{"formula": "Ni3Sb", "sg": "I4/mmm", "xc": "PBEsol", "volume [Å³ per atom]": 12, "measured": "Ni3Sb (Pmmn): volume 13.02 Å³/atom (diffraction)"}